Calculated properties

[r2SCAN+U] CaMn2O4 [#174]: volume = 11 Å³/atom; vs experiment: CaMn2O4 (Pbcm): volume 10.82 Å³/atom (20 K, diffraction)
[DFT (r2SCAN)] Au4In2Bi [#15]: volume = 22 Å³/atom
[SOGGA11] ordered Sr0.5Ca0.5O [#141]: volume = 16 Å³/atom
[DFT (r2SCAN)] La2TiPt3Ge4 [#115]: volume = 20 Å³/atom
[DFT (r2SCAN)] LiBeZrAu [#216]: volume = 15 Å³/atom
[DFT (r2SCAN)] Zr3Ga2Ge3Te [#59]: volume = 19 Å³/atom
[DFT-PBEsol] ScGa4AlP6 [#156]: volume = 21 Å³/atom
[PET-OMat-S (machine-learned potential)] cubic GaSb: volume = 30 Å³/atom
[DFT (r2SCAN)] Cs3Ta2As4O12Cl [#12]: volume = 20 Å³/atom
[DFT (r2SCAN)] ZrCuIn [#216]: volume = 20 Å³/atom
[r2SCAN+rVV10] AgIn3Sn2Se8 [#160]: volume = 27 Å³/atom
[hybrid DFT (HSE06)] NaSe [#2]: volume = 28 Å³/atom